Computed values

r2SCAN+rVV10 predicts that KTlSiTe2S [C2/m, #12] has a field gradient Vzz (Si) of 1.88 ×10²¹ V/m², a field gradient's asymmetry (Si) of 0.90, a field gradient Vzz (S) of -12.4 ×10²¹ V/m², a field gradient's asymmetry (S) of 0.53, a quadrupole coupling size (S) of 20.8 MHz and a highest NQR line (S) of 10.9 MHz.

r2SCAN meta-GGA gives Y2CuGa [Fm-3m] a wavelength (dip in reflectance) of 530 nm and a reflectance (dip in reflectance) of 45 %.

sX-LDA gives HfZrSnO6 [I4mm, #107] a calculated smallest direct gap of 3.223 eV.

r2SCAN+rVV10 predicts that Sb2F7 [P2_1/m, #11] has an elastic constant (C46) of -6.5 GPa.

r2SCAN meta-GGA gives HfGeO4 [I41/a] a density of 8.44 g/cm³, an energy above competing phases of -18 meV/atom and a cohesive energy of 6.43 eV/atom.

In the lab, SnF4 (I4/mmm) shows a volume of 13.01 Å³/atom (diffraction). DFT (PBEsol) predicts that tin(IV) fluoride [I4/mmm, #139] has a volume of 13.8 Å³ per atom.

r2SCAN+rVV10 predicts that Si31Ca3.4O65.5 glass (remark: a learned potential made the glass) has a density of 2.323 g/cm³, a Young's modulus of 67.416 GPa, a mean coordination of the cations of 4.159, a mean bond length of 1.725 Å and a formation energy of -3.008 eV/atom.

r2SCAN meta-GGA predicts that La2Rh2Sn [P4/mbm] has a resistivity times mean free path along worst axis of 20.6 ×10⁻¹⁶ Ω m².

r2SCAN+rVV10 gives BaNiIn [P2_1/m, #11] a colour CIELAB (L*) of 76, a colour CIELAB (a*) of -3, a colour CIELAB (b*) of 7 and a colour CIELAB (C*) of 7.

r2SCAN meta-GGA predicts that YTa2Al4 [I4/mmm, #139] has a mean Bader basin volume (Y) of 15.7 Å³, a mean Bader basin volume (Ta) of 21.0 Å³ and a mean Bader basin volume (Al) of 17.7 Å³.

r2SCAN meta-GGA predicts that Zr2Mn3Si [P6_3/mmc, #194] has an energy of formation of -0.40 eV per atom.

r2SCAN+U predicts that Sr3RuO6 [R-3, #148] (remark: the magnetic order is undecided) has a largest atomic moment of 1.16 μB, a magnetisation of 0.00 T and a lead of parallel spins over the best other order of -1 meV per magnetic atom.